First-principles data

| compound | symmetry | system | method | site-resolved spin magnetic moment of Cr [μB] | measured |
|---|---|---|---|---|---|
| rock-salt chromium nitride | #225 | - | OFR2 | 2.14 | ordered moment 2.4 μB (for Cr, in the orthorhombic phase below the Néel point, by neutron diffraction) |
| spinel mercury chromium sulfide | - | based on the r2SCAN crystal structure | r²SCAN with its own U and V | 3.08 | ordered moment 2.71 μB (for Cr, 4.2 K) |
| orthorhombic chromium monoboride | - | - | LAK | 1.17 | - |